Calculated properties

Mg1 O4 V2 in I41/amd, at 2.5 GPa
functional: SevenNet-0 (machine-learned potential)
remark: doubtful
volume: 11.0 Å³ per atom
expt.: Mg1 O4 V2 (Fd-3m) at ambient pressure: volume = 10.66 Å³/atom (diffraction)